Crystal & Method & Remark & Result & measured \\
\hline
stannite-type Cu$_2$ZnSnSe$_4$ & BLYP & - & V/N 26 Å³ per atom & volume = 22.93 Å³/atom (diffraction) \\
body-centered tetragonal In(110) deposited on orthorhombic CaMnO$_3$(010) & r²SCAN+rVV10 & this method failed a lab check: work of separation & work of separation 2.52 J/m2 & - \\